At the HSE06 hybrid DFT level, orthorhombic Rb₂PtSe₂ (Immm) shows a calculated smallest direct gap of 2.665 eV. According to r2SCAN0+SOC, trigonal BAlAs₂ (P3m1) has a calculated smallest direct gap of 1.433 eV. According to HSE06 hybrid DFT, Li2SiSeO6 (R3) (on the lattice of Li2SiTeO6) has a calculated smallest direct gap of 4.905 eV, a hole mass (harmonic mean over directions) of 3.095 m_e, a shear modulus (Hill average) of 46.03 GPa, a Young's modulus (Hill average) of 112.0 GPa, an elastic constant C11 of 295.3 GPa and an elastic constant C12 of 75.98 GPa. According to DD-RSH-CAM, LaZnPO (R-3m) (on the lattice of YZnPO) has a calculated smallest direct gap of 2.566 eV. In the lab, unstrained LaZnPO (P4/nmm) shows a band gap of 1.5 eV (approximate). According to HSE06 hybrid DFT, tetragonal NaInS₂ (I4̄2d) has a calculated smallest direct gap of 3.124 eV and a hole mass (harmonic mean over directions) of 0.736 m_e. At the HSE06 hybrid DFT level, trigonal SrGaSiH (P3m1) (-2.4% biaxial strain parallel to (101̄0)) shows a calculated smallest direct gap of 1.627 eV, an energy relative to the unstrained cell of 8.541 meV/atom and a mean in-plane stress, positive in tension of -3.106 GPa. According to mBEEF, α-quartz SiO₂ (at a pressure of 8 GPa) has a calculated smallest direct gap of 7.663 eV. In the lab, SiO2 (P42/mnm) at ambient pressure shows an optical gap of 8.75 eV (single crystal, 290 K, optical absorption threshold). According to HSE06+D3(BJ), triclinic C₁₃H₁₆Ru (P1̄) (at a pressure of 2 GPa) has a calculated smallest direct gap of 4.342 eV. According to DFT (PBEsol), monoclinic Ca₄H₆BrCl (C2/m) (-0.75% biaxial strain parallel to (010)) has a calculated smallest direct gap of 1.591 eV. At the DFT (PBEsol) level, SrZrO3 (Cmcm) (at 2.5 GPa) shows a calculated smallest direct gap of 3.597 eV. At the DFT (PBEsol) level, orthorhombic Cu₂CdSiS₄ (Pmn2₁) (under uniaxial strain of -1.5% in the [010] direction) shows a calculated smallest direct gap of 1.060 eV. Measurements on unstrained Cu2CdSiS4 (orthorhombic, Pmn21) find a band gap of 2.45 eV. At the HSE06 hybrid DFT level, tetragonal NaLiIn₂Te₄ (I4̄) (applied [001]–[100] shear of +4.5%) shows a calculated smallest direct gap of 2.084 eV. According to HSEsol, orthorhombic ZnAl₂O₄ (Imma) has a calculated smallest direct gap of 5.119 eV. At the HSE06 hybrid DFT level, YCuSe2 (R-3m) shows a calculated smallest direct gap of 3.404 eV. At the optPBE-vdW level, a (112̄0)-oriented rhombohedral ordered CdS₀.₆Te₀.₄ surface (R3m) (4.3 Å thick film) shows a calculated smallest direct gap of 1.941 eV. At the HSE06 hybrid DFT level, delafossite LaCuO₂ (R3̄m) (-1.6% biaxial strain parallel to (101̄0)) shows a calculated smallest direct gap of 3.895 eV, an energy relative to the unstrained cell of 5.944 meV/atom and a mean in-plane stress, positive in tension of -3.336 GPa. According to HSE06 hybrid DFT, the (010) surface of LaAuS2 (C2/m) (6.9 Å film) has a calculated smallest direct gap of 2.454 eV. According to DFT (PBEsol), rhombohedral Mg₂Cd₅Te₇ (R3m) (+1.5% biaxial strain parallel to (0001)) has a calculated smallest direct gap of 0.865 eV. According to MN12-SX, triclinic Mg₄Ge₄Te₃SSe₄ (P1) has a calculated smallest direct gap of 2.280 eV. At the MN12-L level, trigonal CaZn₇O₈ (P3m1) shows a calculated smallest direct gap of 0.960 eV. At the r2SCAN meta-GGA level, Cs2NaInCl6 (Fm-3m) shows a calculated smallest direct gap of 3.732 eV. As measured, it has an optical gap of 4.9 eV (powder, UV-vis absorption). According to HSE06 hybrid DFT, the (010) surface of BiAsS3 (Pnma) (5.7 Å film) has a calculated smallest direct gap of 1.781 eV. At the HSE06 hybrid DFT level, Ca2MgPAs (Cmc21) shows a calculated smallest direct gap of 2.269 eV. According to DFT (PBEsol), monoclinic Ca₄PCl₅ (C2/m) (under uniaxial strain of +2% in the [100] direction) has a calculated smallest direct gap of 1.825 eV. According to HSE06 hybrid DFT, trigonal Li₂HfF₆ (P3̄1m) (at a pressure of 6 GPa) has a calculated smallest direct gap of 10.13 eV. At the HSE06 hybrid DFT level, tetragonal RbMg₄Sb₃ (P4/mmm) (+1% strain along [001], no Poisson relaxation) shows a calculated smallest direct gap of 1.685 eV, a hole mass (harmonic mean over directions) of 0.544 m_e, an energy relative to the unstrained cell of 0.313 meV/atom and a uniaxial stress, positive in tension of 0.315 GPa. At the HSE06 hybrid DFT level, In4GaN5 (I-4) shows a calculated smallest direct gap of 0.902 eV. Experiment gives Ga0.2In0.8N (alloy, P63mc) a band gap of 0.98 eV (film, 10 K, photoluminescence). According to HSE06 hybrid DFT, monoclinic GeAsS₃ (C2/m) (constrained to the SiAsS₃ lattice) has a calculated smallest direct gap of 2.344 eV and a median energy of the optical transitions of 4.881 eV. At the vdW-DF3-opt1 level, trigonal ordered In₀.₅Ga₀.₅Se (P3m1) (at a pressure of 2 GPa) shows a calculated smallest direct gap of 0.289 eV. According to HSE06 hybrid DFT, orthorhombic ordered ZnS₀.₂₅Se₀.₇₅ (Amm2) (under uniaxial strain of -1.5% in the [010] direction) has a calculated smallest direct gap of 2.527 eV. According to HSE06+D3, fcc Ar (Fm-3m) has a calculated smallest direct gap of 10.19 eV. In experiments on it, the band gap is 14.16 eV (solid, 4.2 K, exciton absorption series limit). According to r2SCANh, trigonal In₅AlP₅As (P3m1) has a calculated smallest direct gap of 1.426 eV.